First-principles data

Calculations on LiTi2Zn2Al (P4/mmm) with PBEsol yield a volume of 14.8 Å³/atom.

Experiment gives NiSrGe (Pnma) a volume of 22.71 Å³/atom (293 K, diffraction). With PBE, we obtain for NiSrGe (Pnma) a volume of 23.0 Å³/atom.

Experiment gives ScS (Fm-3m) a volume of 17.23 Å³/atom (diffraction). With r2SCAN, we obtain for rock-salt ScS (Fm-3m) a volume of 17.7 Å³/atom.

Experimentally, MoPbO4 (I41/a) has a volume of 14.88 Å³/atom (diffraction). Calculations on wulfenite (MoPbO<sub>4</sub>) with vdW-DF2 yield a volume of 16.5 Å³/atom.

Experiment gives unstrained BP (F-43m) a volume of 11.77 Å³/atom (diffraction). Calculations on cubic BP (under biaxial strain of -1.5% in the (111) plane) with PBEsol yield a volume of 11.3 Å³/atom.

Experimentally, Mn2O3 (Ia-3) has a volume of 10.44 Å³/atom (diffraction). With r2SCAN, we obtain for Mn2O3 (P21/c) a volume of 10.6 Å³/atom.

With PBEsol, we obtain for Ni<sub>2</sub>PAs (Amm2) ([010] axis strained uniaxially by +1.5%) a volume of 13.1 Å³/atom.

With PBE, we obtain for Sc4B5C11 (Pm) a volume of 9.0 Å³/atom.

In experiments on ZnS (F-43m), the volume is 19.84 Å³/atom (diffraction). Calculations on zincblende ZnS (F-43m) with PBE+D4+U yield a volume of 19.0 Å³/atom.

With r2SCAN, we obtain for BiHoPb<sub>2</sub>O<sub>6</sub> (R3) a volume of 15.4 Å³/atom.

With PBEsol, we obtain for MoVC (P3m1) a volume of 11.4 Å³/atom.

Experiment gives Pt (Fm-3m) a volume of 15.08 Å³/atom (diffraction). With r2SCAN, we obtain for Pt a volume of 15.3 Å³/atom.

With PET-OMat-S (machine-learned potential), we obtain for In2AlAsSb2 (I-4m2) a volume of 32.0 Å³/atom.

When NiSb (P63/mmc) at ambient pressure is measured, the volume is 17.28 Å³/atom (diffraction). With PET-OMat-S (machine-learned potential), we obtain for hexagonal NiSb (pressurized to 15 GPa) a volume of 15.8 Å³/atom.

Calculations on Ho5Ni3Be (Imm2) with r2SCAN yield a volume of 20.9 Å³/atom.

As measured, RuSr2H6 (Fm-3m) has a volume of 12.19 Å³/atom (diffraction). Calculations on RuSr<sub>2</sub>H<sub>6</sub> (Fm-3m) with r2SCAN yield a volume of 12.2 Å³/atom.